Simulation summary

1. V2AlC MAX phase in P63/mmc: GGA-PBEsol lattice constant a 2.879 Å, lattice constant c 13.03 Å; vs experiment: a = 2.91, c = 13.14 Å (powder, XRD)
2. C14H22CuN4 in P-1, at 1 GPa: r2SCAN+D3(BJ) lattice constant a 7.068 Å, lattice constant b 8.711 Å, lattice constant c 10.43 Å, density 1.659 g/cm³, mean distance to the nearest neighbour 1.135 Å, shortest distance from C to its first shell of neighbours 1.079 Å; vs experiment: C14H22CuN4 (P-1): a = 7.916, b = 8.889, c = 10.77 Å (single crystal, 173 K, single-crystal diffraction, on the paper's own axes)
3. Sc2InN3 in Pmmm, Zn substituting for In, 1 in 4: r²SCAN lattice constant a 3.206 Å, lattice constant b 4.532 Å, lattice constant c 9.591 Å, mean distance from the doped site to its 6 nearest neighbours 2.265 Å, change in volume per atom -1.712 %
4. WAs2 in C2/m, -1.2% biaxial strain in the (010) plane: r²SCAN lattice constant a 8.964 Å, lattice constant b 3.383 Å, lattice constant c 7.622 Å, density 11.01 g/cm³, mean distance to the nearest neighbour 2.526 Å, shortest distance from As to its first shell of neighbours 2.405 Å; vs experiment: WAs2 (C2/m): a = 9.085, b = 3.318, c = 7.69 Å (powder, X-ray diffraction, on the paper's own axes)
5. C$_2$N$_2$Te$_3$ in Pnma, no. 62, at 0.5 GPa: r2SCAN+rVV10 lattice constant a 10.03 Å, lattice constant b 14.46 Å, lattice constant c 4.709 Å, density 4.229 g/cm³, mean distance to the nearest neighbour 1.643 Å, shortest distance from C to its first shell of neighbours 1.164 Å
6. AlB2-type VB2 in P6/mmm: r²SCAN lattice constant a 2.989 Å, lattice constant c 3.020 Å; vs experiment: a = 2.998, c = 3.056 Å (C32, V-rich)
7. VNaF$_3$ in Imma, no. 74: GGA-PBEsol lattice constant a 5.628 Å, lattice constant b 7.882 Å, lattice constant c 5.587 Å, density 3.509 g/cm³, mean distance to the nearest neighbour 2.104 Å
8. AuIr$_2$Ta$_2$ in P4/mbm, no. 127, Ti$_\text{Ta}$, 12.5% Ti doping: r²SCAN lattice constant a 7.571 Å, lattice constant c 2.929 Å, mean distance from the doped site to its 12 nearest neighbours 2.877 Å, change in volume per atom -0.648 %